| Crystal | Symmetry | System | Method | Remark | Result | expt. |
|---|---|---|---|---|---|---|
| NaMgAs(001) [P4/nmm]/BeO(10-10) [P6₃mc] | - | - | r2SCAN+rVV10 with HSE06 band edges | - | valence band offset E_v(film) − E_v(substrate) 3.99 eV; conduction band offset E_c(film) − E_c(substrate) -3.85 eV | - |
| monoclinic HfO₂ | P2₁/c | Sc–Ba complex (Sc_{Hf}–Ba_{Hf}) | PBE0 | the host may rearrange around Ba_Hf–Sc_Hf(-1); the host may rearrange around Ba_Hf(0) | complex binding energy for (Ba_{Hf}-Sc_{Hf})⁻ from Ba_{Hf}⁰ + Sc_{Hf}⁻ (positive means attraction) 0.87 eV | - |
| Ca₃Bi₅ | I-4m2 | - | r2SCAN+rVV10 | - | optical dielectric constant (real part, 633 nm) -13; ε_2 at 633 nm 26 | - |
| TiRhAu | Cmcm | - | r²SCAN | - | ΔH_f -0.60 eV/atom | - |
| Pt₂RhAl₃ | P4/mmm | - | r²SCAN | - | mass density 11.34 g/cc; mean distance to the closest neighbouring atom 2.623 Å; average nearest-neighbor distance at the 8-coordinate Pt site 2.664 Å | - |
| La₂S₃ | Fddd | - | r²SCAN | - | ε(0) 15.0 | La2S3 (γ, Th3P4-defect structure, I-43d): static permittivity 17.2 |
| Ga₂AsBi | I-42d | - | PET-MAD-S 1.6 (machine-learned potential) | - | lowest optical phonon frequency at Γ (imaginary shown as negative) 52.97 1/cm | - |
| CmClF₂ | Cmcm | - | HSE06 | - | calculated minimum vertical gap between the valence and conduction bands 6.50 eV; calculated E_g (with SOC) 5.63 eV | - |
| YSb(100) [Fm-3m]/KCl(100) [Fm-3m] | - | - | r2SCAN+rVV10 | - | d_min (film–substrate) 3.04 Å; dipole-induced potential shift at the interface 2.41 eV | - |
| BaMg₂Sb₂ | I4/mmm | 300 K | r2SCAN+rVV10 | - | phonon thermal conductivity along the a axis 2.8 W m⁻¹ K⁻¹; κ_ph ∥ b 2.8 W m⁻¹ K⁻¹; c-axis phonon thermal conductivity k_ph 1.3 W m⁻¹ K⁻¹ | - |
| Nb₂S₅ | C2/c | - | GGA-PBEsol | - | lowest optical phonon frequency at Γ (imaginary shown as negative) 77.04 1/cm | - |
| La3Co4P4 | Immm | - | r²SCAN | - | ΔH_f -0.97 eV/atom | - |
| Li₂CuO₂ | Immm | - | r2SCAN and HSE06 | - | highest polar longitudinal optical phonon frequency 716 1/cm | - |
| MgAl2Cl8 | C2/c | - | r2SCAN and r2SCAN+rVV10 | - | ε(0) 4.0 | - |
| Ba₂GaSn | P2₁/m | - | r²SCAN | - | calculated minimum vertical gap between the valence and conduction bands 0.19 eV; calculated E_g (with SOC) 0.13 eV | - |
| Cd₂BeO₃ | Cmc2₁ | free carriers (electrons) | HSE06 + spin-orbit coupling | - | S (600 K, doping 1e+18 cm⁻³) -426 uV/K; S (600 K, doping 1e+19 cm⁻³) -234 uV/K; S (600 K, doping 1e+20 cm⁻³) -83 uV/K | - |
| Zn₂SnAs₃ | Cc | - | r2SCAN+rVV10 | - | calculated VBM–CBM gap 0.00 eV | - |
| Nb₃WCN₂ | Imm2 | - | PET-MAD-S 1.6 (machine-learned potential) | without LO-TO splitting | highest optical phonon frequency at Γ 712 1/cm | - |
| KScSeTe | R3m | - | PET-OMAD-S+D3(BJ) (machine-learned potential) | - | Hill shear modulus 26.13 GPa; Hill Young's modulus E_H 65.06 GPa; second-order elastic constant C11 77.45 GPa; second-order elastic constant C12 20.55 GPa; second-order elastic constant C13 28.31 GPa; second-order elastic constant C33 73.66 GPa | - |
| Cs₃B₃Se₁₀ | P-1 | - | r2SCAN+rVV10 | - | Cs 5p electron count per atom (filled states) 6.0; centroid of the occupied Cs 5p PDOS (E_VBM = 0) -8.17 eV; B 2p electron count per atom (filled states) 2.4; Se 4p electron count per atom (filled states) 4.3; centroid of the occupied Se 4p PDOS (E_VBM = 0) -2.65 eV | - |
| double perovskite Ca₂CoWO₆ | - | 600 K | r2SCAN+U | - | upper cut-off frequency enclosing 50% of the integrated spectral thermal conductivity κ(ω) for 100 nm grains 78 1/cm; upper cut-off frequency enclosing 90% of the integrated spectral thermal conductivity κ(ω) for 100 nm grains 316 1/cm | - |
| orthorhombic GeS | - | - | rVV10 | - | atomic volume 22.1 A^3/atom | volume 20.48 Å³/atom (diffraction) |
| FePaV2O6 | P1 | - | r2SCAN+U shifted to the HSE06 gap | - | static refractive index n(0) 2.42; high-frequency dielectric constant ε_∞ 5.88; 589 nm refractive index 2.38; Δn (long-wavelength limit) 0.221; birefringence at 589 nm 0.447; energy at which direct absorption first reaches 1 per micrometre 1.85 eV | - |
| YOBr | R-3m | constrained to the YOCl lattice | rev-vdW-DF2 | - | second-order elastic constant C33 115.7 GPa; second-order elastic constant C44 30.28 GPa; Hill-averaged Poisson ratio 0.303 | - |
| Pm-3m YPt3(100) on P4/nmm NdOCl(001) | - | - | r2SCAN+rVV10 | this method failed a lab check: work of separation | work of separation 0.87 J/m2 | - |
| Lu₇GeNb₇WO₃₂ | P2 | - | DD-RSH-CAM with spin-orbit coupling | - | calculated VBM–CBM gap 3.45 eV | - |
| Rb₃AgF₆ | P2₁/c | - | r²SCAN | - | zz component of the Ag electric-field-gradient tensor in its principal axis system 0.48 ×10²¹ V/m²; Ag quadrupolar asymmetry parameter η_Q 0.65 | - |
| V2Fe | P-3m1 | - | HSE06 | - | density of states N(E) averaged over approximately E_F ± 0.2 eV 0.253 states/eV per atom; Hill shear modulus 131.2 GPa; Hill Young's modulus E_H 334.8 GPa; second-order elastic constant C11 413.2 GPa; second-order elastic constant C12 153.4 GPa; second-order elastic constant C13 178.5 GPa | - |
| Mg2IrCu3 | R-3m | - | r²SCAN | - | unscreened plasma frequency 4.68 eV; v_F,rms 5.36 ×10⁵ m/s; ρ_0λ product 12.4 ×10⁻¹⁶ Ω m²; smallest principal plasma frequency 4.31 eV; ħω_p (max) 4.86 eV; resistivity–mean free path product along the best axis 11.6 ×10⁻¹⁶ Ω m² | - |
| Pd3S | Cmcm | - | isotropic Eliashberg theory in r2SCAN | - | T_c (iso. Eliashberg, r2SCAN, incl. any SOC correction) 0.0 K | - |
| BaMnPtO6 | P312 | at 600 K | r²SCAN | - | median free path of the heat carriers 8.5 nm; median group velocity of heat-carrying phonons 2.4 km s⁻¹; median lifetime of heat-carrying phonons 4.2 ps | - |
| LaRuSn3 | Pm-3n | - | r²SCAN | - | unscreened free-electron (Drude) plasma energy 1.86 eV; lowest plasmon energy 14.18 eV; solar absorptance of an opaque sample 46 %; T_vis of a 10 nm film 20 %; mean imaginary dielectric constant ε₂ due to interband transitions at wavelengths of 800 to 2500 nm 28 | - |